We ran AM05 on Pd₄Cu₂InGa (I4/mmm) and found that its mean density of states in a window of roughly ±0.2 eV centred on EF is 0.211 states/eV per atom.

As measured, Co2SiO4 (Pnma) has a volume of 10.56 Å³/atom (300 K, diffraction). We ran r2SCAN meta-GGA on Co₂SiO₄ (I4̄2d) and found that its cell volume per atom is 11.4 A^3/atom.

We ran r2SCAN meta-GGA on CoMn2NbO6 (P1) and found that its net magnetization is 0.20 Bohr magnetons per atom.

When BaAg₂Al₂ (P4/nmm) is calculated with r2SCAN meta-GGA, the Ba 5p orbital occupancy per atom is 6.0, the mean energy of the filled barium 5p states measured from the Fermi level is -13.46 eV, the Ag 4d orbital occupancy per atom is 9.8, the mean energy of the filled silver 4d states measured from the Fermi level is -5.29 eV, the Al 3p orbital occupancy per atom is 2.5 and the mean energy of the filled aluminum 3p states measured from the Fermi level is -2.20 eV.

When ZnSiO₃(100) (C2/c) with a MgF₂(101) (P4₂/mnm) overlayer is calculated with r²SCAN+rVV10, the closest atomic contact across the interface is 1.95 Å.

We ran r2SCAN meta-GGA on Pd7Zn (I4/mmm) and found that its cell volume per atom is 14.7 A^3/atom.

We ran HSE06 + spin-orbit coupling on electrons in the conduction band of BaCdS₂ (Pnma) and found that its S at carrier concentration 1e+18 cm⁻³ and T = 300 K is -346 uV/K, its S at carrier concentration 1e+19 cm⁻³ and T = 300 K is -163 uV/K and its S at carrier concentration 1e+20 cm⁻³ and T = 300 K is -49 uV/K.

We ran r²SCAN+U+rVV10 on Fe₂SnCl₈ (C2/m) and found that its Vzz at the Fe nucleus is -4.76 ×10²¹ V/m², its Fe-site field-gradient asymmetry parameter is 0.25, its Vzz at the Sn nucleus is -3.90 ×10²¹ V/m² and its Sn-site field-gradient asymmetry parameter is 0.93.

We ran r2SCAN meta-GGA on Hᵢ in non-crystalline TiO₂ (site-averaged, EF at the VBM, chemical potential referenced to molecular H₂) (remark: the same calculation in HSE06 failed its lab check; a learned potential made the glass) and found that its E_f (q = +1) is -2.83 eV, its E_f (q = 0) is 0.16 eV and its E_f (q = -1) is 3.21 eV.

We ran r²SCAN shifted to the HSE06 gap on SrAgPoF (P4/nmm) and found that its ordinary index no at 589 nm (E ⊥ c) is 2.96 and its real part of the refractive index for E ∥ c at 589 nm is 2.89.

When Pb₂MnAlO₂(BO₃)₂ (P2₁/c) is calculated with HSE06 hybrid DFT, the maximum magnitude of the atomic-sphere moment μ(Mn) is 3.29 μB.

We ran r²SCAN with HSE06 band edges on v(O) in SrSnO₃ (Imma) (Wyckoff site 8g, x = 0.25, y = 0.04, z = 0.25) (remark: further charges may be stable; The perfect crystal gains by a distortion that a defect or a carrier set off in another calculation, so it is probably unstable at 0 K, and these numbers are for the undistorted form) and found that its emission bandwidth at 300 K for hole capture by a center of charge +1 is 0.63 eV.

We ran r2SCAN meta-GGA on CaLaNi₄Ge₄ (P4/mmm) and found that its calculated VBM–CBM gap is 0.00 eV.

We ran r²SCAN + spin-orbit coupling on electrons in the conduction band of CaHfS₃ (Pnma) and found that its (S²σ/τ)_max at T = 300 K is 22 ×10¹⁰ W/(m K² s), its (S²σ/τ)_max at T = 600 K is 49 ×10¹⁰ W/(m K² s) and its (S²σ/τ)_max at T = 900 K is 70 ×10¹⁰ W/(m K² s).

When Na₂S₅(011) (Pnma) with a Nb₃Au(110) (Pm3̄n) overlayer, lattice match 2 is calculated with r²SCAN+rVV10, the closest atomic contact across the interface is 2.34 Å and the dipole-induced potential shift at the interface is -0.340 eV.

When Co3Al2Ge2 (Immm) (-1% biaxial strain in the (100) plane) is calculated with LAK, the mean density of states in a window of roughly ±0.2 eV centred on EF is 0.401 states/eV per atom.